Q: What does r2SCANh give for BaCu₂O₂ in I4₁/amd, tetragonal?
A: The net spin moment is 0.0 μB per atom.

Q: What does r²SCAN give for Li₃Y₂PuS₆ in C2/m, monoclinic?
A: The electron effective mass along the b axis is 5.3 m_0 and the m_e* along [101̄] is 12 m_0.

Q: What does r²SCAN give for Hf₂ZnGa₃ in Cmmm, orthorhombic?
A: The bare conduction-electron plasma energy E_p is 5.08 eV, the minimum Drude plasma frequency over polarization directions is 4.31 eV, the energy of the lowest plasmon mode is 15.03 eV, the solar energy absorption of an opaque layer is 44 %, the T_lum (film thickness 10 nm) is 20 % and the hyperbolic bandwidth is 0.00 eV.

Task: estimate the HSE06 result for the (110) surface of Mg4Ga2N in I41/amd (7.5 Å film).
Answer: calculated band gap 0.0 eV

Task: estimate the r²SCAN result for tetragonal scheelite BiVO4 in I41/a.
Answer: formation energy relative to the convex hull 0.0 meV per atom, cohesive energy 5.17 eV atom⁻¹, density 7.06 g/cc and formation enthalpy with spin-orbit coupling -2.022 eV atom⁻¹
As measured, BiVO4 (pucherite, Pbcn) has a density of 6.63 g/cm³ (calculated from unit cell, X-ray).

Task: estimate the r2SCAN with HSE06 band edges result for Mg incorporated on the Na sublattice in monoclinic sodium metathioantimonite (in the growth that favours it most) (remark: further charges may be stable).
Answer: ΔE_f(q = +1) with the Fermi energy at the VBM -0.24 eV and ΔE_f(q = -1) with the Fermi energy at the VBM 2.51 eV

Q: What does BLYP give for a Hf₂Ga₂Al(100) slab in Fdd2, orthorhombic (11.6 Å film)?
A: The E_vac − E_F is 3.4 eV.

Q: What does r²SCAN give for NbPSe in Immm, orthorhombic?
A: The volume per atom is 18 Å³ per atom.
Experimentally, it has a volume of 17.15 Å³/atom (diffraction).

Task: estimate the r2SCAN with HSE06 band edges result for P incorporated on the Si sublattice in Ag₄CdSi₂S₇ in Cc, monoclinic (site 4a at 0.14 0.19 0.72).
Answer: ZPL (h⁺ capture at q = 0) 1.41 eV, relaxation energy for hole capture in charge state 0 0.74 eV, average vibrational quantum for hole capture by a center of charge 0 19 meV, lower bound on the Huang–Rhys factor S for hole capture in charge state 0 39.4, classical barrier for nonradiative hole capture in charge state 0 0.15 eV and peak emission energy E_em for hole capture at charge 0 (if radiative) 0.66 eV

Task: estimate the r²SCAN result for MgNiGa₆ in R3̄m, rhombohedral.
Answer: bare conduction-electron plasma energy E_p 5.68 eV, energy of the lowest plasmon mode 13.82 eV, plasmonic quality factor −ε_1/ε_2 at 633 nm 0.34, solar energy absorption of an opaque layer 25 %, T_lum (film thickness 10 nm) 12 % and hyperbolic bandwidth 0.00 eV

Task: estimate the r²SCAN result for Y₂Ni₃P in Fmmm, orthorhombic.
Answer: perceptual lightness L* 83, a* 0.00, colour coordinate b* 4 and metric chroma C*_ab 4

Task: estimate the r²SCAN result for Ba₂CaPtO₆ in Fm3̄m, cubic.
Answer: site-resolved magnetic moment (Pt) 0.62 μ_B and site-resolved magnetic moment (O) 0.17 μ_B

Q: What does r2SCAN+U and HSE06 give for Sr₃CoRhO₆ in C2/c, monoclinic?
A: The ε_∞ is 4.75, the ionic dielectric constant is 8.21, the real part of the refractive index is 2.18, the n_max − n_min is 0.394, the below-gap reflectance is 0.138 and the α_e is 19.5 Å³ per formula unit.

Q: What does r2SCAN+rVV10 shifted to the HSE06 gap give for LiTl₂USe₄ in P2/m, monoclinic?
A: The refractive index n (λ → ∞) is 2.90, the ε_∞ is 8.41, the index of refraction at 589 nm is 3.33, the double refraction at long wavelengths is 0.421, the Δn(589 nm) is 0.518 and the photon energy at which the direct absorption coefficient reaches 1 μm⁻¹ is 1.64 eV.

Task: estimate the r²SCAN result for Sr2GdBiO6 in P21/c.
Answer: phonon contribution to the Helmholtz free energy (T = 50 K) 51 meV per atom, phonon contribution to the Helmholtz free energy (T = 100 K) 48 meV per atom, phonon contribution to the Helmholtz free energy (T = 200 K) 35 meV per atom, phonon contribution to the Helmholtz free energy (T = 298 K) 13 meV per atom, phonon contribution to the Helmholtz free energy (T = 600 K) -94 meV per atom and phonon contribution to the Helmholtz free energy (T = 1000 K) -292 meV per atom

Q: What does r²SCAN give for NaTl₂ in I4/mmm, tetragonal?
A: The occupation n_6s per Tl atom is 1.6, the thallium 6s band centre (filled states only, Fermi level at zero) is -5.96 eV, the occupation n_6p per Tl atom is 1.8 and the thallium 6p band centre (filled states only, Fermi level at zero) is -2.40 eV.

Task: estimate the r2SCAN+rVV10 and r2SCAN result for digallium trisulfide in I4₁md, tetragonal.
Answer: 11 component of the elastic stiffness tensor in Voigt notation 87.6 GPa, 12 component of the elastic stiffness tensor in Voigt notation 14.9 GPa, 13 component of the elastic stiffness tensor in Voigt notation 13.7 GPa, 33 component of the elastic stiffness tensor in Voigt notation 58.5 GPa, 44 component of the elastic stiffness tensor in Voigt notation 24.7 GPa and 66 component of the elastic stiffness tensor in Voigt notation 8.7 GPa

Q: What does r²SCAN give for SrGeS₂ in Pm, monoclinic?
A: The average self-force constant of Sr is 80 N/m, the average self-force constant of Ge is 117 N/m and the average self-force constant of S is 94 N/m.

Task: estimate the r²SCAN result for CuInAl₄Se₈ in C2, monoclinic.
Answer: conduction-band effective mass at 3° from the c axis 0.19 m_0, CB effective mass m_e* at 3° from the a* direction 0.25 m_0 and electron effective mass along the b axis 0.34 m_0

Task: estimate the r2SCAN+rVV10 result for the CaF₂(111)/Mo₂N(101) interface (remark: an idealized interface; this method failed its lab check).
Answer: relaxed-ion inverse interface capacitance -1.3 m²/F and static EOT adder with relaxed ions -0.5 Å

Task: estimate the r2SCAN+rVV10 result for magnesium dibromide in P3̄m1, trigonal.
Answer: single-layer strain on separation from the parent crystal 0.0 %, interlayer d-spacing of the bulk 6.26 Å and shortest distance between atoms in adjacent layers 3.94 Å

Task: estimate the r²SCAN result for Ti₅CuZn₂ in I4/mmm, tetragonal.
Answer: D(E_F) 0.62 per eV per atom

Q: What does r2SCAN+rVV10 give for stannite Cu₂HgGeTe₄ in I4̄2m, tetragonal?
A: The 11 component of the elastic stiffness tensor in Voigt notation is 74.1 GPa, the 12 component of the elastic stiffness tensor in Voigt notation is 44.8 GPa, the 13 component of the elastic stiffness tensor in Voigt notation is 45.8 GPa, the 33 component of the elastic stiffness tensor in Voigt notation is 70.8 GPa, the 44 component of the elastic stiffness tensor in Voigt notation is 31.4 GPa and the 66 component of the elastic stiffness tensor in Voigt notation is 31.0 GPa.

Task: estimate the r2SCAN+rVV10 result for CH3N5OZn in Pbcm.
Answer: electron effective mass m* (in-plane) 2.9 m_0, electron DOS mass m_de 2.9 m_0, effective density of states for electrons at T = 300 K 1.3e+20 cm⁻³, energy separation between the two lowest conduction bands 0.02 eV, hole eff. mass 4.5 m_0 and in-plane hole mass 3.9 m_0

Q: What does r²SCAN give for LaIrP in I4₁md, tetragonal?
A: The ΔE_f is -1.3 eV atom⁻¹.

Task: estimate the r2SCAN+SOC result for electrons in Ga2Al2As2O9 in Pbam.
Answer: Seebeck coefficient S at T = 600 K and doping concentration 1e+18 cm⁻³ -563 uV/K, Seebeck coefficient S at T = 600 K and doping concentration 1e+19 cm⁻³ -366 uV/K, Seebeck coefficient S at T = 600 K and doping concentration 1e+20 cm⁻³ -180 uV/K and Seebeck coefficient S at T = 600 K and doping concentration 1e+21 cm⁻³ -52 uV/K

Task: estimate the r²SCAN result for ZnGaAl₄ in Cmcm, orthorhombic.
Answer: abs(C_Q) for Ga 16.7 MHz and highest Ga NQR frequency 8.48 MHz

Q: What does r2SCAN+U give for MoSiP₃O₁₁ in R3̄c, rhombohedral?
A: The highest phonon frequency ω_max is 1309 cm^-1, the centroid of the phonon DOS is 547 cm^-1, the θ_D (from mean phonon frequency) is 1049 K, the largest gap in the vibrational density of states (VDOS) is 112 cm^-1, the zero-point energy is 101.7 meV per atom and the constant-volume specific heat (Cv, 298 K) is 0.618 kJ/(kg K).

Q: What does r2SCAN+rVV10 give for the Si₃Ge(210) [diamond structure (310)]/AgGaSe₂(110) interface?
A: The work of separation W_sep is 1.35 J m-2, the minimum interfacial distance is 2.32 Å and the interfacial dipole energy is 0.01 eV.

Task: estimate the r2SCAN+U result for Sr₃Nb₂MoO₉ in P3̄m1, trigonal.
Answer: d ln M/d ln V 0.83 and bulk modulus 177 GPa

Q: What does r2SCAN+U give for RaGd₂CoO₅ in Immm, orthorhombic?
A: The Néel temperature is 48 K, the mean-field transition temperature T_MF is 205 K, the θ_CW is -18 K, the energy width of the spin-wave spectrum is 42 meV, the maximum spin wave speed c_max is 1.8 km s⁻¹ and the slowest magnon speed is 0.45 km s⁻¹.

Q: What does r²SCAN give for YSc3S4 in Cmmm?
A: The T_lum (film thickness 10 nm) is 78 %, the hyperbolic bandwidth is 0.00 eV and the avg. Im ε_inter for λ from 800 to 2500 nm is 2.7.